{"formula": "YHPo", "sg": "#187", "case": "temperature: 300, bands: hse06, carriers: holes, doping: 19", "xc": "strained cells' stresses (r²SCAN)", "P-wave modulus M as provided to AMSET [GPa]": 131}
{"formula": "hexagonal diamond Si", "case": "uniaxial strain ε = +0.8% along [112̄0]", "xc": "GFN1-xTB (tight binding)", "calculated energy band gap [eV]": 0.38, "observed": "unstrained Si (4-layer polytype, P63/mmc): band gap = 1.2 eV (optical transmission)"}
{"formula": "rutile ZnF₂", "sg": "#136", "xc": "HSE06@PBE", "calculated energy band gap [eV]": 6.08, "observed": "band gap = 7.0 eV"}
{"formula": "LiCo2Si", "sg": "Fm-3m", "xc": "PBEsol", "density [g/cm3]": 6.45, "Fermi-level density of states [per eV per atom]": 0.46}
{"formula": "CuV₃O₇", "sg": "#5", "xc": "PBE", "calculated energy band gap [eV]": 0.00}
{"formula": "SnPb3Te4", "sg": "Pm-3m", "xc": "PBE", "bulk modulus B0 [GPa]": 40}
{"formula": "FeRe₂O₈", "sg": "#164", "xc": "r2SCAN", "density [g/cm3]": 5.23, "formation energy ΔEcp relative to the most competing phases [meV per atom]": 4, "E_coh [eV/atom]": 5.57, "Fermi-level density of states [per eV per atom]": 0.25}
{"formula": "α-GeTe", "sg": "R3m", "xc": "r²SCAN+rVV10", "remark": "without LO-TO splitting", "top zone-centre optical mode [1/cm]": 151, "observed": "highest zone-centre phonon = 123 cm⁻¹ (Raman)"}
{"formula": "Zr2BI2", "sg": "P-3m1", "xc": "phonons alone in PBEsol, at 300 K", "electron mean free path at 300 K [nm]": 7.1}
{"formula": "NiMo", "sg": "#221", "xc": "EAM (force field)", "remark": "doubtful: the cell is unstable against strain in DFT", "bulk modulus B0 [GPa]": 186}
{"formula": "CaLa₄ON₄", "sg": "#160", "xc": "G0W0@r²SCAN", "minimum direct G0W0 band gap (r2SCAN starting point) [eV]": 1.98, "ΔEg (direct minus fundamental, G0W0 from r²SCAN) [eV]": 0.00}
{"formula": "AgCuS", "sg": "Pnma", "case": "P substituting for S, 1 in 8", "xc": "PET-OMat-S (machine-learned potential)", "ΔE_sub [eV]": 0.46}
{"formula": "Gd₂Ni₇", "sg": "#166", "xc": "r2SCAN", "calculated energy band gap [eV]": 0.00}
{"formula": "Rb₂CuP₃S₉", "sg": "#9", "xc": "r2SCAN", "total magnetic moment per atom [μB per atom]": 0.00}
{"formula": "Ca4Fe2Al2O11", "sg": "C2", "xc": "r2SCAN", "total magnetic moment per atom [μB per atom]": 0.00}
{"formula": "KOH·5H₂O", "sg": "#35", "xc": "r²SCAN+rVV10", "bulk modulus [GPa]": 24, "shear modulus [GPa]": 13, "Young's modulus E [GPa]": 33}
{"formula": "CoCl2", "case": "sheet, two layers, turned 180°, Cl over a deeper Cl", "xc": "r2SCAN", "maximum local spin moment [Bohr magnetons]": 2.555}
{"formula": "InAl2As3", "sg": "P3m1", "case": "on the lattice of GaAl2As3", "xc": "PBEsol", "average nearest-neighbour interatomic distance [angstrom]": 2.424, "average nearest-neighbor distance at the 4-coordinate In site [angstrom]": 2.533}
{"formula": "tetragonal PdO", "xc": "RPBE", "frequency of the lowest Γ-point optical mode (negative values denote imaginary frequencies) [1/cm]": 142.5}
{"formula": "CuPO₂F₂", "sg": "#63", "xc": "r²SCAN+rVV10", "E_form [eV/atom]": -2.06}
{"formula": "LiFeO₂", "sg": "#127", "xc": "r²SCAN linear response", "Weiss constant θ from linear-response Jij [K]": -1233}
{"formula": "Ba2N", "sg": "R-3m", "xc": "r²SCAN+rVV10", "total magnetic moment per atom [μB per atom]": 0.00}
{"formula": "CsLuCdTe3", "sg": "Cmcm", "xc": "r2SCAN", "density [g/cm3]": 5.92, "formation energy ΔEcp relative to the most competing phases [meV per atom]": -9, "E_coh [eV/atom]": 3.40, "observed": "density = 6.106 g/cm³ (orthorhombic, X-ray density)"}
{"formula": "Li₂MgZrO₄", "sg": "#119", "case": "uniaxial strain ε = +1.6% along [001]", "xc": "optB86b-vdW", "cell volume per atom [Å³/atom]": 10.0}
{"formula": "BaBi2Nb2O9", "sg": "I4/mmm", "xc": "HSE06", "total magnetic moment per atom [μB per atom]": 0.00}
{"formula": "NaCuTe", "sg": "P4/nmm", "xc": "r²SCAN with spin-orbit coupling", "Eg (r2SCAN+SOC) [eV]": 1.13, "r2SCAN topological gap [eV]": 0.00}
{"formula": "Ba₂CoF₆", "sg": "#225", "xc": "r2SCAN", "density [g/cm3]": 5.54, "formation energy ΔEcp relative to the most competing phases [meV per atom]": 58, "E_coh [eV/atom]": 5.05}
{"formula": "VBO4", "sg": "I-4", "xc": "PBE", "E_form [eV/atom]": -2.35}
{"formula": "MgZn2O3", "sg": "P3m1", "case": "at 12 GPa", "xc": "PBEsol", "εs": 7.4}
{"formula": "SiCH₂Br₂", "sg": "#40", "xc": "DD-RSH-CAM with spin-orbit coupling", "calculated bandgap difference (lowest direct − fundamental, DD-RSH-CAM) [eV]": 0.06}
{"formula": "Au9Cd2", "sg": "P-1", "xc": "r2SCAN", "photon-energy span of the hyperbolic band [eV]": 0.00, "C*ab": 29, "lightness index L*": 90, "CIE a*": 7, "CIELAB b*": 28, "minimum plasma energy over polarizations [eV]": 7.71}
{"formula": "PbGaSiH", "sg": "#156", "xc": "PBEsol", "cell volume per atom [Å³/atom]": 17.8}